V's first electron affinity is 0.53 eV. The first electron affinity of the Cr atom is 0.68 eV. Mn has no positive first electron affinity: its atomic anion is unbound. Tables give the first electron affinity of Fe as 0.15 eV. For Co, the first electron affinity is 0.66 eV. The measured first electron affinity of Ni is 1.16 eV.